Calculated properties

rubidium perchlorate [P2₁/m] by r2SCAN => energy of formation -0.71 eV/atom; vs lab value: RbClO4 (Pnma): formation enthalpy -437.19 kJ/mol (298 K)
KZnP (potassium zinc phosphide) [P2₁3] by HSE06 => calculated band gap 1.94 eV
KTmS₂ (potassium thulium sulfide) [R3̄m] by r2SCAN => volume 25.0 Å³/atom; vs lab value: volume 24.92 Å³/atom (293 K, diffraction)
SrPd₂Ge₂ (strontium palladium germanide) [I4/mmm] by PBE => calculated band gap 0.00 eV; vs lab value: band gap 0 eV (ThCr2Si2 type, a metal, no gap)